First-principles data

r2SCAN+rVV10 run on YCuSnTe2Se (Cmcm) finished: V/N = 26 Å3/atom
r²SCAN run on MgAgSb (F-43m) finished: V/N = 25 Å3/atom [observed: MgAgSb (I-4c2): volume = 22.27 Å³/atom (diffraction)]
PBE0-1/3 run on SnSrSO6 (P312, No. 149) finished: V/N = 13 Å3/atom
r2SCAN+rVV10 run on Sc2Te3 (R-3) finished: V/N = 30 Å3/atom [observed: Sc2Te3 (Fddd): volume = 29.41 Å³/atom (298 K, diffraction)]
SevenNet-l3i5 (machine-learned potential) run on Pt8Zr (I4/mmm, No. 139) finished: V/N = 16 Å3/atom
r²SCAN run on Bi2AuPd8 (Imm2, No. 44) finished: V/N = 17 Å3/atom
r²SCAN run on Co2BO3F (R-3c, No. 167) (remark: not the ground state) finished: V/N = 16 Å3/atom
r²SCAN run on W4Ta3La7O30 (P-1, No. 2) finished: V/N = 13 Å3/atom